Rb2Mg(CO3)2 (R-3m)
functional: r²SCAN
formation energy relative to the convex hull: 11 meV per atom
cohesive energy Ec: 5.25 eV/atom
calculated density: 3.63 g/cc

SrHfN2 (P4/nmm), at 600 K
functional: r²SCAN
phonon thermal conductivity (κph): 3.2 W/m-K
isotopically pure κph: 3.2 W/m-K
polycrystalline lattice thermal conductivity (100 nm grain size): 2.8 W/m-K
phonon thermal diffusivity: 1.4 mm²/s
CV per unit volume: 2.34 MJ/(m³ K)
heat-capacity-weighted relative anharmonic linewidth (% of phonon frequency): 5.2

Li3Ba4CuP4 (P63/mmc)
functional: an optimally tuned hybrid (PBE-based, with a spin-orbit correction)
min. direct gap minus Eg (optimally tuned hybrid DFT): 0.00 eV

La3Cu3Bi4 (I-43d), interstitial copper (Cu_i)
functional: HSE
(+1/0) thermodynamic transition level above the valence band edge: 0.54 eV
donor ionization energy (+1/0): 0.00 eV

Ca4MgIn3 (R-3m), germanium atom occupying an indium lattice site (Ge_In) (14-fold site), 1 in 12
functional: r²SCAN
lattice parameter a: 5.426 angstrom
unit-cell edge length c: 26.66 angstrom
mean dopant-site bond length (CN = 14): 3.538 angstrom
relative change in volume per atom: -1.419 %

Zr2BiAs (P63/mmc)
functional: r²SCAN
D(EF) with spin-orbit interaction: 0.27 per eV per atom

NiTi2NbN5 (P-6m2)
functional: r²SCAN
remark: the magnetic order is undecided
magnetization M: 0.00 μB/atom

Ag3RhF6 (C2/m)
functional: r2SCAN + spin-orbit coupling
valence-band split-off energy: 0.15 eV
magnitude of the valence-band spin splitting: 0.00 meV
α (VB spin splitting): 0.00 eV Å
spin splitting of the conduction band: 0.00 meV
spin-splitting parameter α of the conduction band: 0.00 eV Å

Cu2O (P21/m)
functional: r²SCAN
mean atoms-in-molecules (AIM) charge on Cu: 0.57 e
mean atoms-in-molecules (AIM) charge on O: -1.14 e

GdNi2 (Fd-3m), lanthanum atom occupying a gadolinium lattice site (La_Gd), 1 in 8
functional: r²SCAN
remark: doubtful: it includes the strain energy of another functional's geometry
substitution energy E_sub: 0.24 eV

C12H17NO4S (P21)
functional: r2SCAN+rVV10
formation energy relative to the convex hull: 127 meV per atom
cohesive energy Ec: 4.67 eV/atom
calculated density: 1.44 g/cc

LiGaPaBr6 (P-31c)
functional: r2SCAN+rVV10
shortest Li–Br distance: 2.74 angstrom
shortest Pa–Br distance: 2.81 angstrom
shortest Ga–Br distance: 3.06 angstrom

MgCdSSe (Cm)
functional: r²SCAN
E_f: -1.17 eV/atom

LiPd2O4 (Imma)
functional: r²SCAN
main component Vzz of the EFG tensor at Li: 0.06 ×10²¹ V/m²
Li quadrupolar asymmetry parameter ηQ: 0.16
Li quadrupolar coupling constant CQ (absolute value): 0.058 MHz
max. NQR freq. (Li): 0.029 MHz

LaPtAuCd2 (I4mm)
functional: r²SCAN
bare conduction-electron plasma energy Ep: 4.80 eV
minimum unscreened plasma energy over polarizations: 4.57 eV
lowest bulk plasmon energy: 9.96 eV
localised surface plasmon Q factor (−ε1/ε2) for 633 nm light: 0.39
solar absorptance at zero transmittance: 35 %
luminous transmittance of a 10 nm thick film: 39 %

C12H20CoN6O8S2 (C2/m)
functional: r2SCAN+rVV10
N 2p electron count per atom (filled states): 2.7
barycentre of the filled part of the N 2p band referenced to the valence band edge Ev: -6.39 eV
H 1s electron count per atom (filled states): 0.5
barycentre of the filled part of the H 1s band referenced to the valence band edge Ev: -7.42 eV
S 3p electron count per atom (filled states): 4.4
barycentre of the filled part of the S 3p band referenced to the valence band edge Ev: -2.60 eV

Ca2Pt4InSi3 (P-4m2)
functional: r²SCAN
calculated energy gap including spin-orbit interaction: 0.00 eV

YIrH6 (R-3m)
functional: HSE
remark: doubtful: it includes the strain energy of another functional's geometry
E_f: -0.55 eV/atom

B2 ScAu
functional: r²SCAN
atomic volume: 19.4 Å³ per atom
experiment: volume 19.14 Å³/atom (diffraction)

δ-Sb2Te, +1% biaxial strain in the (0001) plane
functional: rev-vdW-DF2
calculated band-gap energy: 0.00 eV

NbTcP (Pnma)
functional: r²SCAN
plasma energy: 3.17 eV
Fermi-surface rms average of vF: 2.91 ×10⁵ m/s
figure of merit ρ0λ: 15.5 ×10⁻¹⁶ Ω m²
lowest Drude plasma frequency: 2.76 eV
largest intraband plasma frequency: 3.55 eV
figure of merit ρλ along the optimal transport axis: 13.0 ×10⁻¹⁶ Ω m²

BeSnP2 (I-42d)
functional: a thermal average over PBEsol's bands (fitted to HSE06's, with spin-orbit coupling)
m*h,cond (HSE06 bands): 0.409 m_0

KPN2 (I-42d)
functional: HSE
calculated band-gap energy: 5.28 eV

RbNa2BO3 (Pmmn), silicon atom occupying a boron lattice site (Si_B)
functional: r2SCAN with HSE06 band edges
number of unpaired electrons in the +1 charge state: 0.00
number of unpaired electrons in the 0 charge state: 1
number of unpaired electrons in the -1 charge state: 0.00